According to HSE06, MgBe2Te3 (space group Cc) (temperature: 300) has a BTE-calculated κ_latt in the direction of easiest heat flow at 300 K (DFT-HSE06) of 16.72 W/m-K, a mean lattice contribution to the thermal conductivity at 300 K with all elements monoisotopic (Boltzmann equation, HSE06) of 18.70 W/m-K, a fraction of the scattering of heat-carrying phonons arising from four-phonon (4ph) processes in an HSE06 Boltzmann transport calculation at 300 K of 10.2 %, a Λ_50 at 300 K (phonon BTE, HSE06) of 133.1 nm, a HSE06 lattice thermal conductivity in the a direction at 300 K from the phonon BTE of 16.72 W/m-K and a lattice thermal conductivity κ_b at 300 K from HSE06 BTE calculations of 15.44 W/m-K.

At the the RPA on parting layers (on PBEsol's orbitals, with r2SCAN+rVV10's spacing and relaxation) level, aluminum oxyiodide (AlOI) (space group Pca21) shows a RPA exfoliation energy of 10.1 meV/Å^2.

At the HSE06 level, Ag3CuF8 (space group C222) shows a computed E_gap of 1.17 eV.

At the HSE06 level, a pair made of Ge replacing Al and Sc replacing Al in wurtzite aluminum nitride (space group P63mc) shows an E_b for (Ge(Al)-Sc(Al))^+ formed from Ge(Al)^+ + Sc(Al)^0 (energy released on pairing) of 0.01 eV and an E_b for (Ge(Al)-Sc(Al))^- formed from Ge(Al)^- + Sc(Al)^0 (energy released on pairing) of 0.32 eV.

At the r2SCAN level, Mg5Pd2Zn (space group Pbam) shows a Pd 4d PDOS at E_F (states/eV/Pd atom) of 0.11 and a Zn 3d PDOS at E_F (states/eV/Zn atom) of 0.005.

According to r2SCAN + SOC, BaTl2 (space group P63/mmc) (remark: The undoped crystal's own electrons and holes change the coefficient by 10 μV/K or more up to 10²⁰ per cm³ at 300 K, up to 10²⁰ at 600 K and up to 10²¹ at 900 K, and the second set's often at heavier doping and lower temperature too. Those values, of which some even have their sign reversed, hang on the overlap, and on giving electrons and holes the same relaxation time. r2SCAN can close a real gap. HSE06 gives these bands no gap) has an intrinsic thermopower at 300 K of -7 μV K⁻¹, an intrinsic thermopower at 600 K of -27 μV K⁻¹ and an intrinsic thermopower at 900 K of -37 μV K⁻¹.

At the r2SCAN level, Sr2PdCu3Ge4 (space group P-4m2) shows an interband part of Im ε(ω) at a photon energy of 0.5 eV of 61, an interband part of Im ε(ω) at a photon energy of 0.75 eV of 43, an interband part of Im ε(ω) at a photon energy of 1 eV of 29, an interband part of Im ε(ω) at a photon energy of 1.25 eV of 27, an interband part of Im ε(ω) at a photon energy of 1.5 eV of 18 and an interband part of Im ε(ω) at a photon energy of 2 eV of 9.0.

At the r2SCAN+U level, Cu2MoO5 (space group C2/m) shows a G of 21 GPa and an elastic modulus of 57 GPa.

According to PBEsol+DMFT, Co2PtNi3 (space group P3m1) ((0001) in-plane biaxial strain of -1.2%) has a highest long-lived on-site d-electron moment in the paramagnetic (PM) phase of 1.164 Bohr magnetons, a largest instantaneous d-shell magnetic moment of 1.737 Bohr magnetons and a quasiparticle mass renormalization of 2.617.

Measurements on Cu2CdSiS4 (wurtz-stannite, Pmn21) find a band gap of 2.45 eV (300 K, indirect). According to HSE06, Cu2CdSiS4 (space group I-42m) has a computed E_gap of 2.31 eV.

According to r2SCAN, MgPdAgAl (space group F-43m) has an elastic tensor component C11 of 145 GPa, an elastic tensor component C12 of 98.2 GPa and an elastic tensor component C44 of 67.3 GPa.

According to PET-MAD-S 1.6 (machine-learned potential), CdZn5S4Se2 (space group P3m1) (+2.25% shear strain between [11-20] and [1-100]) has a lowest zone-centre optic mode frequency (negative when imaginary) of 27.33 cm-1.

According to r2SCAN+rVV10, sodium tetrahydroxyborate (NaB(OH)4) (space group P21/c) has a Na-site V_zz of -0.64 ×10²¹ V/m², a Na-site field-gradient asymmetry parameter of 0.78, a magnitude of C_Q(Na) of 1.60 MHz, a highest Na NQR frequency of 0.879 MHz, a B-site V_zz of -0.198 ×10²¹ V/m² and a B-site field-gradient asymmetry parameter of 0.85.

In experiments on ZrGeO4 (I41/a), the bulk modulus is 238 GPa (high-pressure angle-dispersive powder X-ray diffraction). According to LDA, scheelite-type zirconium germanate has a bulk modulus of 240 GPa.

At the r2SCAN level, Ca2Ir3Al (space group P63/mmc) shows a mean Ca Bader volume of 12.2 Å^3, a mean Ir Bader volume of 25.1 Å^3 and a mean Al Bader volume of 6.8 Å^3.

At the PBEsol level, Ga7AlSb8 (space group R3m) shows a lowest zone-centre optic mode frequency (negative when imaginary) of 23.09 cm-1, a lattice thermal conductivity at 300 K, averaged over x, y and z of 24.49 W/m-K, a 300 K lattice thermal conductivity (LTC) transverse to the c axis of 25.72 W/m-K, a κ_L along the c axis at 300 K of 22.02 W/m-K and an orientation-averaged phonon thermal conductivity at 300 K for isotopically pure material of 25.02 W/m-K.

At the OFR2 level, Cs2CuTe2 (space group C2/m) shows an electronic DOS in a window of about ±0.2 eV centered on the Fermi energy of 0.432 states/eV per atom.

At the HSE06 level, a (10-10)-oriented surface of Y2AgCuO4 (space group P-6m2) (top layer CuO2, then 2 Y, from the bulk band edges) shows a surface IP of 5.66 eV.

According to r2SCAN shifted to the HSE06 gap + SOC, NpO3F2 (space group C2/m) has a computed onset–gap separation (E_onset − E_gap) of 0.00 eV, an energy at which direct absorption first reaches 10 per micrometre of 2.30 eV and an ideal PCE at 0.5 μm absorber thickness (direct transitions only) of 24.0 %.

According to r2SCAN, SrRu2Ge2 (space group Fddd) has a magnitude of C_Q(Ru) of 80.1 MHz, a highest Ru NQR frequency of 23.9 MHz, a Ge-site V_zz of 15.9 ×10²¹ V/m², a Ge-site field-gradient asymmetry parameter of 0.67, a magnitude of C_Q(Ge) of 75.1 MHz and a highest Ge NQR frequency of 12.1 MHz.

At the r2SCAN level, AgSbTeO6 (space group P-31c) shows a Te-site V_zz of 4.82 ×10²¹ V/m², a Te-site field-gradient asymmetry parameter of 0.00, an O-site V_zz of -11.1 ×10²¹ V/m², an O-site field-gradient asymmetry parameter of 0.92, a magnitude of C_Q(O) of 6.85 MHz and a highest O NQR frequency of 1.84 MHz.

At the r2SCAN level, Ti3TcRh2 (space group P4/mmm) shows a reflectivity at 450 nm of 54 %, a reflectivity at 550 nm of 55 %, a reflectivity at 633 nm of 54 % and a reflectivity at 650 nm of 54 %.

At the r2SCAN+rVV10 level, AuSn4P2 (space group C2/m) shows a total DOS at the Fermi energy calculated with SOC of 0.28 per eV per atom.

At the r2SCAN level, a (100)-oriented surface of TlBrCl (space group Fmm2) shows a surface energy σ of 0.06 J/m2.